DFT results

## Ti3AlN (space group Cmcm)
DFT (r2SCAN) results
G: 110 GPa
elastic modulus (E): 268 GPa

## ZnGa2GeN4 (space group I-42m, No. 121)
G0W0 with spin-orbit coupling results
computed band gap: 3.24 eV
expt.: ZnGa2GeN4 (alloy, P63mc): band gap 3.02 eV

## ordered Cs2K0.5Li0.5GaF6 (space group R-3m, No. 166)
DFT (r2SCAN) results
K0: 36 GPa

## Hf2CrMn3 (space group R-3m)
MACE-MPA-0 (machine-learned potential) results
lowest zone-center optical phonon frequency (negative if imaginary): 129.1 1/cm

## FeCo2Ga3 (space group P4/mmm, No. 123)
DFT (r2SCAN) results
K0: 155 GPa

## MgAgZn3 (space group P21/m, No. 11)
DFT (r2SCAN) results
heat of formation: -0.07 eV per atom

## TiPtGeSi (space group Pm)
SevenNet-0 (machine-learned potential) results
K0: 134 GPa

## Hf2Pd9Ag (space group P4/mmm, No. 123)
DFT (r2SCAN) results
EFG tensor eigenvalue Vzz for Hf: -0.62 ×10²¹ V/m²
asymmetry parameter of the electric field gradient at Hf: 0.00
absolute value of the nuclear quadrupole coupling constant of hafnium: 50.2 MHz
highest-frequency Hf NQR line: 10.7 MHz
EFG tensor eigenvalue Vzz for Ag: 1.92 ×10²¹ V/m²
asymmetry parameter of the electric field gradient at Ag: 0.00

## KAsOF4 (space group P21/c, No. 14)
DFT (r2SCAN) results
G: 10.9 GPa
elastic modulus (E): 27.4 GPa
Poisson ratio (ν): 0.25
density: 3.45 g cm⁻³
incompressibility K: 16.3 GPa
A^U: 1.8

## La3Al3Si2 (space group Cmcm, No. 63)
DFT (r2SCAN) results
absorption cross section per unit volume of a small sphere in water from 400 to 700 nm: 15 μm²/μm³
absorption cross section per unit volume of a small sphere in water from 700 to 1350 nm: 5.8 μm²/μm³

## W2PdPt3 (space group Pmm2, No. 25)
DFT (r2SCAN) results
density of states at the Fermi level with spin-orbit coupling: 0.54 per eV per atom

## Y2MgSiO6 (space group P21/c)
r2SCAN+U results
cell volume per atom: 12.3 Å³ per atom

## Na2BeGeSe4 (space group I-4, No. 82)
DFT (r2SCAN) results
density of states effective mass for electrons: 1.9 m_e
effective DOS Nc (T = 300 K): 6.8e+19 cm^-3
energy distance from the lowest conduction band to the next: 1.56 eV
hole effective mass mp*: 0.66 m_e
hole density-of-states effective mass: 0.67 m_e
effective density of states in the valence band at 300 K: 1.4e+19 cm^-3

## β-gallium oxide, complex formed by Sn at the Ga position and In at the Ga position
hybrid DFT (HSE06) results
binding energy of the complex (energy cost of separating the pair) for Fermi level at the host's own trapped hole's level: -0.01 eV
binding energy of the complex (energy cost of separating the pair) for EF = Ev + Eg/2: -0.01 eV
binding energy of the complex (energy cost of separating the pair) for n-type limit, EF = Ec: -0.01 eV
binding energy of the complex (energy cost of separating the pair) for neutral defects: -0.01 eV

## CmSe2 (space group P4/nmm, No. 129)
DFT-LDA results
DOS near EF (about ±0.2 eV): 0.202 states/eV per atom
spin polarisation of the electronic states near the Fermi level: -5.56 %
maximum spin magnetic moment on a single atom: 6.585 Bohr magnetons

## C6H24F6N2O2Sn (space group C2/m, No. 12), Sn-119 Mossbauer data
r2SCAN+rVV10 results
isomeric shift of Sn referred to CaSnO3 or SnO2: -0.26 mm/s
Sn Mössbauer ΔEQ: 0.26 mm/s
EFG tensor eigenvalue Vzz for Sn: -3.12 ×10²¹ V/m²
asymmetry parameter of the electric field gradient at Sn: 0.05